Computed values

ordered Hf0.5Zr0.5B2 [P6/mmm], (10-10)-plane biaxial strain: -2%; r2SCAN; volume 10 Å³/atom
Al1 Cr2 S6 Sc1 [R3]; r2SCAN; volume 18 Å³/atom
Ca2 Ga1 Ge2 Rh6 Sn1 [P-6m2]; SevenNet-0 (machine-learned potential); volume 18 Å³/atom
As7 Au8 Nb1 O32 [C2]; r2SCAN; volume 16 Å³/atom
ilmenite-type LiAsO3; HSE06; volume 10 Å³/atom [expt.: volume = 9.48 Å³/atom (diffraction)]
Ca1 Cl3 Li1 [Cmc21]; rev-vdW-DF2; volume 22 Å³/atom
Ti3Au2Ga [P4/mmm]; r2SCAN; volume 16 Å³/atom
Ga1 Ir1 Li1 Nb1 [F-43m]; PBEsol; volume 14 Å³/atom
ordered Hf0.2Ti0.8S2 [P-3m1], (0001)-plane biaxial strain: +1.5%; rev-vdW-DF2; volume 20 Å³/atom
Cd1 F6 K1 Sc1 [P312]; HSE06; volume 18 Å³/atom
Na1 O3 V1 [R3c]; r2SCAN; volume 11 Å³/atom [expt.: Na1 O3 V1 (Cc): volume = 13.74 Å³/atom (diffraction)]
As1 Cu3 S2 Se2 [C2]; B3LYP; volume 21 Å³/atom